Computed values

r2SCAN+rVV10 gives Y4SiTe3 [P2/c] an electrons per atom (filled shells, Y 4d) of 2.1, a band centre from the Fermi level (filled shells, Y 4d) of -3.12 eV, an electrons per atom (filled shells, Si 3p) of 3.3, a band centre from the Fermi level (filled shells, Si 3p) of -2.12 eV, an electrons per atom (filled shells, Te 5s) of 1.6 and a band centre from the Fermi level (filled shells, Te 5s) of -12.58 eV. r²SCAN predicts that hafnium molybdenum boride (Hf$_3$MoB$_4$) [Pm, No. 6] has an interband ε2 (3 eV) of 15 and an interband ε2 (5 eV) of 10. r²SCAN gives ZrFePd$_6$ intermetallic [P4/mmm, No. 123] an interband ε2 (0.5 eV) of 25, an interband ε2 (0.75 eV) of 22, an interband ε2 (1 eV) of 31, an interband ε2 (1.25 eV) of 34, an interband ε2 (1.5 eV) of 37 and an interband ε2 (2 eV) of 34. PBEsol predicts that SnCdTeSe [P4/mmm, No. 123] has a density of states within about 0.2 eV of the Fermi level of 0.181 states/eV per atom and a mean Fermi velocity of 7.807 10⁵ m/s. WC gives iron gold antimonide (FeAu$_2$Sb) [I4/mmm, No. 139] (remark: not the ground state) a density of states within about 0.2 eV of the Fermi level of 1.063 states/eV per atom, a mean Fermi velocity of 3.030 10⁵ m/s, a spin polarisation near the Fermi level of -58.94 % and a largest spin moment on one atom of 2.729 μB. PBEsol+DMFT predicts that LaNiSnGe2 [I4mm] has a largest lasting moment of a d shell in the paramagnet of 0.029 μB, a largest instantaneous moment of a d shell of 0.967 μB and a mass enhancement of the quasiparticles of 1.046. r2SCAN+rVV10 gives monoclinic K3Ca2UTe6 [C2/m] an energy of formation of -1.4 eV/atom. r2SCAN+U+rVV10 predicts that C2H6MnO6 [P21/c] has an electrons per atom (filled shells, Mn 3d) of 5.2, a band centre from the valence band top (filled shells, Mn 3d) of -1.94 eV, an electrons per atom (filled shells, H 1s) of 0.5, a band centre from the valence band top (filled shells, H 1s) of -7.37 eV, an electrons per atom (filled shells, C 2p) of 2.0 and a band centre from the valence band top (filled shells, C 2p) of -7.13 eV. r²SCAN gives YMgSi2 [Pnma] a calculated band gap of 0.0 eV. r²SCAN predicts that ScTiRu2 [P4/mmm] has a reflectance (450 nm) of 56 %, a reflectance (550 nm) of 57 %, a reflectance (633 nm) of 56 % and a reflectance (650 nm) of 56 %. r²SCAN predicts that Y2Pd4ZnGe3 [P-4m2] has a mean Bader charge (Y) of 1.80 e, a mean Bader charge (Pd) of -0.86 e, a mean Bader charge (Zn) of 0.21 e and a mean Bader charge (Ge) of -0.13 e. r²SCAN predicts that the (0 0 1) facet of Ca$_5$MgZn$_2$ intermetallic [I4/mcm, No. 140] (Mg termination above 2 Ca) has a work function of 3.3 eV. r2SCAN+rVV10 gives the (0 0 1) facet of iron rhodium sulfide (FeRhS$_4$) [P2$_1$/c, No. 14] (11.0 Å thin film) a net moment of 0.2 μB/atom. HSE06+D3(BJ) predicts that aluminum telluride (AlTe) [R$\bar{3}$m, No. 166] has a calculated smallest direct gap of 2.357 eV. r²SCAN gives TaFeRhGa intermetallic [F$\bar{4}$3m, No. 216] an electrons per atom (filled shells, Ta 5d) of 3.9, a band centre from the Fermi level (filled shells, Ta 5d) of -3.20 eV, an electrons per atom (filled shells, Fe 3d) of 6.9, a band centre from the Fermi level (filled shells, Fe 3d) of -1.95 eV, an electrons per atom (filled shells, Rh 4d) of 8.2 and a band centre from the Fermi level (filled shells, Rh 4d) of -3.61 eV. HSE06 predicts that Ca$_3$GeO [Imma, No. 74] (+2% uniaxial deformation along [100]) has a volume of 21 Å³/atom. In the lab, unstrained Ca3GeO (Pm-3m) shows a volume of 21.14 Å³/atom (diffraction).